DFT results

We ran a calculation of effective masses (r²SCAN on HSE06's structure, without spin-orbit coupling) on rhombohedral La1 O2 Rb1 (R-3m, rhombohedral) and found that its average effective mass of holes with the r²SCAN functional is 2.11 m_0, its electron density-of-states effective mass is 1.53 m_0, its minimum directional electron effective mass is 0.64 m_0, its electron effective mass in the heaviest direction is 0.73 m_0, its energy of the next band above the CBM at the same k-point, relative to the CBM is 2.04 eV and its m*_DOS,h is 8.20 m_0.
When cubic GaAs (under biaxial strain of -4.5% in the (111) plane, other dimensions fixed) is calculated with r²SCAN+rVV10, the theoretical Eg (direct) is 1.444 eV. Measurements on unstrained GaAs (zincblende, F-43m) find a band gap of 1.42 eV (300 K, spectroscopic ellipsometry).
We ran hybrid DFT (HSE06) on MoTe4Br (P-1) and found that its theoretical electronic band gap is 1.32 eV.
We ran r²SCAN+rVV10 on Ruddlesden-Popper Ba3Zr2S7 (I4/mmm, tetragonal) and found that its static dielectric constant is 50.0.
When cubic S1 Te3 Zn4 (P-43m, cubic) ((001) plane strained biaxially by -0.8%) is calculated with DFT (PBEsol) (remark: without LO-TO splitting), the maximum zone-center phonon frequency (no LO-TO splitting) is 264 1/cm.
We ran DFT (PBEsol) on trigonal Mg1 S1 Se1 Zn1 (P3m1, trigonal) ((0001) plane strained biaxially by -0.5%) and found that its transverse sound velocity vt of the polycrystalline aggregate is 2.377 km/s and its elastic Debye temperature θD is 282.6 K.
We ran HSE06@PBE on rutile SnO2 (at p = 4 GPa) and found that its theoretical electronic band gap is 2.93 eV. In experiments on SnO2 (tetragonal, P42/mnm) at ambient pressure, the band gap is 3.6 eV.
We ran DFT (PBE) on orthorhombic Ga3 Re1 (Cmmm, orthorhombic) and found that its magnetic moment is 0.00 Bohr magnetons per atom.